{"compound": "TiNb3", "space_group": "No. 71", "system": "spin-orbit: if heavy", "method": "r²SCAN with the coupling to phonons", "linear specific heat coefficient γel (r2SCAN, incl. any SOC correction) [mJ/(mol K²)]": 36.99, "expt.": "Ti0.25Nb0.75 (alloy, Im-3m): Sommerfeld coefficient 10.4 mJ/(mol K²) (low-temperature specific heat)"}
{"compound": "yttrium tetraboride", "space_group": "No. 127", "method": "r²SCAN with the coupling to phonons", "linear specific heat coefficient γel (r2SCAN, incl. any SOC correction) [mJ/(mol K²)]": 1.42, "expt.": "Sommerfeld coefficient 1.45 mJ/(mol K²) (tetragonal, single crystal, specific heat)"}
{"compound": "C40 TaSi2", "space_group": "P6422", "method": "Eliashberg theory (on r²SCAN's linear response, with PBEsol's spin-orbit correction)", "linear specific heat coefficient γel (r2SCAN, incl. any SOC correction) [mJ/(mol K²)]": 3.15, "r2SCAN superconducting critical temperature from the anisotropic Eliashberg equations with any spin–orbit coupling (SOC) correction applied [K]": 0.5, "electron-phonon coupling strength": 0.40, "superconducting critical temperature Tc (isotropic Migdal–Eliashberg, r2SCAN, with any spin–orbit coupling correction) [K]": 0.4, "London magnetic penetration depth of the defect-free crystal (r2SCAN plus any SOC correction) [nm]": 64, "intrinsic coherence length ξ0 (r²SCAN, SOC-corrected where applicable) [nm]": 1100, "expt.": "Sommerfeld coefficient 3.21 mJ/(mol K²) (low-temperature specific heat)"}
{"compound": "bcc calcium metal", "method": "r²SCAN with the coupling to phonons", "linear specific heat coefficient γel (r2SCAN, incl. any SOC correction) [mJ/(mol K²)]": 4.39, "expt.": "Ca (fcc, Fm-3m): Sommerfeld coefficient 2.9 mJ/(mol K²)"}
{"compound": "B20 PtAl", "method": "Eliashberg theory (on r²SCAN's linear response, with PBEsol's spin-orbit correction)", "linear specific heat coefficient γel (r2SCAN, incl. any SOC correction) [mJ/(mol K²)]": 0.83, "r2SCAN superconducting critical temperature from the anisotropic Eliashberg equations with any spin–orbit coupling (SOC) correction applied [K]": 0.0, "electron-phonon coupling strength": 0.16, "superconducting transition temperature from isotropic Eliashberg theory [K]": 0.0, "product λ⟨ω²⟩ of EPC constant and mean square phonon frequency in r2SCAN, with any SOC correction [meV²]": 81, "ω_log (r2SCAN, with any SOC correction) [meV]": 15.4, "expt.": "Sommerfeld coefficient 0.86 mJ/(mol K²) (roughly, at low temperatures, from the heat capacity, on a single crystal)"}
{"compound": "C49 titanium disilicide", "space_group": "No. 63", "system": "spin-orbit: if heavy", "method": "r²SCAN with the coupling to phonons", "linear specific heat coefficient γel (r2SCAN, incl. any SOC correction) [mJ/(mol K²)]": 2.15, "expt.": "TiSi2 (Fddd): Sommerfeld coefficient 3.36 mJ/(mol K²) (from 1.6 to 22 K, from the heat capacity, on a single crystal)"}
{"compound": "C15 LaMg2", "space_group": "Fd-3m", "system": "spin-orbit: if heavy", "method": "r²SCAN with the coupling to phonons", "linear specific heat coefficient γel (r2SCAN, incl. any SOC correction) [mJ/(mol K²)]": 8.03, "expt.": "Sommerfeld coefficient 12.69 mJ/(mol K²)"}
{"compound": "AlB2-type niobium diboride", "method": "r²SCAN with the coupling to phonons", "linear specific heat coefficient γel (r2SCAN, incl. any SOC correction) [mJ/(mol K²)]": 4.24, "expt.": "Sommerfeld coefficient 2.331 mJ/(mol K²)"}
{"compound": "rock-salt ScS", "space_group": "Fm-3m", "system": "spin-orbit: if heavy", "method": "r²SCAN with the coupling to phonons", "linear specific heat coefficient γel (r2SCAN, incl. any SOC correction) [mJ/(mol K²)]": 4.51, "expt.": "Sommerfeld coefficient 5.16 mJ/(mol K²) (below 9 K, from the specific heat, on a polycrystal)"}
{"compound": "molybdenum hemicarbide", "space_group": "No. 162", "method": "r²SCAN with the coupling to phonons", "linear specific heat coefficient γel (r2SCAN, incl. any SOC correction) [mJ/(mol K²)]": 9.14, "expt.": "Mo2C (α-Mo2C, orthorhombic, carbon ordered, Pbcn): Sommerfeld coefficient 6.81 mJ/(mol K²)"}
{"compound": "ruthenium diboride", "space_group": "No. 59", "method": "r²SCAN with the coupling to phonons", "linear specific heat coefficient γel (r2SCAN, incl. any SOC correction) [mJ/(mol K²)]": 1.77, "expt.": "Sommerfeld coefficient 1.65 mJ/(mol K²) (from 0.085 to 3 K, from the heat capacity, on a polycrystal)"}
{"compound": "Be", "space_group": "R-3m", "system": "spin-orbit: if heavy", "method": "r²SCAN with the coupling to phonons", "linear specific heat coefficient γel (r2SCAN, incl. any SOC correction) [mJ/(mol K²)]": 0.14, "expt.": "Be (hex, P63/mmc): Sommerfeld coefficient 0.17 mJ/(mol K²)"}
{"compound": "Nb3S4", "space_group": "No. 176", "system": "spin-orbit: if heavy", "method": "r²SCAN with the coupling to phonons", "linear specific heat coefficient γel (r2SCAN, incl. any SOC correction) [mJ/(mol K²)]": 18.12, "expt.": "Sommerfeld coefficient 13.58 mJ/(mol K²)"}
{"compound": "WC-type vanadium(III) nitride", "space_group": "No. 187", "method": "r²SCAN with the coupling to phonons", "linear specific heat coefficient γel (r2SCAN, incl. any SOC correction) [mJ/(mol K²)]": 0.45, "expt.": "VN (B1, Fm-3m): Sommerfeld coefficient 8.6 mJ/(mol K²) (low-temperature specific heat)"}
{"compound": "H-phase Ti2AlC", "method": "r²SCAN with the coupling to phonons", "linear specific heat coefficient γel (r2SCAN, incl. any SOC correction) [mJ/(mol K²)]": 3.30, "expt.": "Sommerfeld coefficient 4.6 mJ/(mol K²) (MAX phase, low-temperature heat capacity)"}
{"compound": "NbGe2", "space_group": "Fddd", "system": "spin-orbit: if heavy", "method": "r²SCAN with the coupling to phonons", "linear specific heat coefficient γel (r2SCAN, incl. any SOC correction) [mJ/(mol K²)]": 3.55, "expt.": "NbGe2 (P6222): Sommerfeld coefficient 7.35 mJ/(mol K²) (by heat capacity, on a single crystal)"}